First-principles data

We ran r2SCAN meta-GGA on the (001) surface of Au2BaO4 (I4_1/a) (top layer a half layer of O, then Ba, from the bulk band edges) and found that its surface electron affinity (EA) is 3.6 eV.

We ran PBE0 on scheelite-type CaMoO4 (I4_1/a) and found that its εs is 11. Experiment gives CaMoO4 (I41/a) a static permittivity of 10.79 (scheelite, tetragonal, ceramic, microwave dielectric measurement).

When B2FeMnO6 (P-1) is calculated with r²SCAN+SOC, the magnetic anisotropy energy density is 1.19 MJ/m³, the magnetocrystalline anisotropy energy is 0.34 meV per magnetic atom and the μ₀M_spin is 0.13 T.

When CuFeHf4 (P4/mmm) is calculated with r2SCAN meta-GGA, the average Hf Bader charge is 0.63 e, the average Fe Bader charge is -1.34 e and the average Cu Bader charge is -1.18 e.

When C6H6N2O8U (Pc) is calculated with r²SCAN+rVV10 (remark: without LO-TO splitting), the maximum zone-center phonon frequency (no LO-TO splitting) is 3516 cm^-1.

We ran r2SCAN meta-GGA on CuGa2Mg3 (Pnma) and found that its bulk resistivity times mean free path along the axis where the product is largest is 31.0 ×10⁻¹⁶ Ω m².

We ran r²SCAN+rVV10 on the SiO2 (001) [I-42d]/InSe (0001) [P-6m2] interface and found that its shortest interatomic distance across the interface is 2.10 Å.

We ran r2SCAN meta-GGA on K2Nb5O9 (P4/mmm) and found that its net magnetic moment μ is 0.0 Bohr magnetons per atom.

We ran r2SCAN meta-GGA on hexagonal Mg2Ni and found that its atomic volume is 17 A^3/atom. Measurements on it find a volume of 17.17 Å³/atom (diffraction).

We ran r²SCAN+rVV10 on the BaZnO2 (10-10) [P3_121]/YOF (0001) [R-3m] interface and found that its work of separation (WoS) is 0.82 J m-2, its shortest interatomic distance across the interface is 2.00 Å and its dipole-induced potential shift at the interface is -0.47 eV.

We ran r2SCAN meta-GGA on Bi2Pd3RhO8 (P-1) and found that its bulk modulus K is 114 GPa.

When AgCs2AlF6 (Fm-3m) is calculated with DFT (PBEsol) (remark: without LO-TO splitting), the maximum zone-center phonon frequency (no LO-TO splitting) is 524 cm^-1.

When Bi2O6PdSr (R3) is calculated with HSE06 hybrid DFT, the calculated electronic band gap is 2.2 eV.

When Ac2InMnO6 (C2/m) is calculated with r²SCAN+U, the electron effective mass is 1.60 m₀.

When the BeSe (100) [F-43m]/MgGeP2 (001) [I-42d] interface is calculated with r²SCAN+rVV10, the work of separation (WoS) is 1.48 J m-2, the shortest interatomic distance across the interface is 2.09 Å and the dipole-induced potential shift at the interface is 1.09 eV.

When La5NSn3 (P6_3/mcm) is calculated with r2SCAN meta-GGA, the bulk resistivity times mean free path along the axis where the product is largest is 216 ×10⁻¹⁶ Ω m².

We ran SOGGA on a neutral P-site vacancy (site 4 of 6) in AlGa2P3 (Cm) (36-atom supercell) (remark: doubtful) and found that its total spin magnetic moment of the cell is 0.211 μB and its largest local spin magnetic moment μ_spin is 0.027 μB.

When CaLa2Ni2Pt7 (R-3m) is calculated with r2SCAN meta-GGA, the Vzz(Ca) is 2.53 ×10²¹ V/m², the (Vxx − Vyy)/Vzz at the Ca site is 0.00, the unsigned quadrupole coupling constant (QCC) of Ca is 2.49 MHz, the highest-frequency Ca NQR line is 0.535 MHz and the (Vxx − Vyy)/Vzz at the La site is 0.00.

When a Sc antisite on the vanadium site in O8ScSe2V (P2_1/c) is calculated with r²SCAN with HSE06 band edges (remark: further charges may be stable), the zero-phonon line energy E_ZPL for capture of a hole by the defect with charge -2 is 2.21 eV, the structural relaxation energy after a defect of charge -2 captures a hole is 0.95 eV, the mean phonon energy ħω for hole capture at q = -2 is 45 meV, the lower limit on the Huang–Rhys factor for hole capture by a center of charge -2 is 21.0, the classical nonradiative hole-trapping barrier (defect charge -2 before capture) is 0.42 eV and the emission maximum assuming radiative hole capture by a center of charge -2 is 1.27 eV.

When Ca2Ga2Ir (C2/m) is calculated with r2SCAN meta-GGA, the partial DOS of Ca 3d states at EF per eV and Ca atom is 0.29, the partial DOS of Ir 5d states at EF per eV and Ir atom is 0.39, the partial DOS of Ga 4s states at EF per eV and Ga atom is 0.032 and the partial DOS of Ga 4p states at EF per eV and Ga atom is 0.47.

When CdGaSbTe (R3m) is calculated with r2SCAN meta-GGA (remark: without LO-TO splitting), the maximum zone-center phonon frequency (no LO-TO splitting) is 206 cm^-1.

When the C-N pair (C_S–N_S) in 2H-MoS2 is calculated with HSE06 hybrid DFT, the net magnetic moment of the defect with charge -1 is 0 μB.

When As2BaNi2 (C2/m) (nonmagnetic calculation) is calculated with r2SCAN meta-GGA, the volumetric mass density is 6.68 g cm⁻³, the E_coh per atom is 4.17 eV per atom and the density of states at the Fermi energy is 0.642 per eV per atom.

When MgInCl5 (Immm) is calculated with DFT (PBEsol) (remark: without LO-TO splitting), the maximum zone-center phonon frequency (no LO-TO splitting) is 502 cm^-1.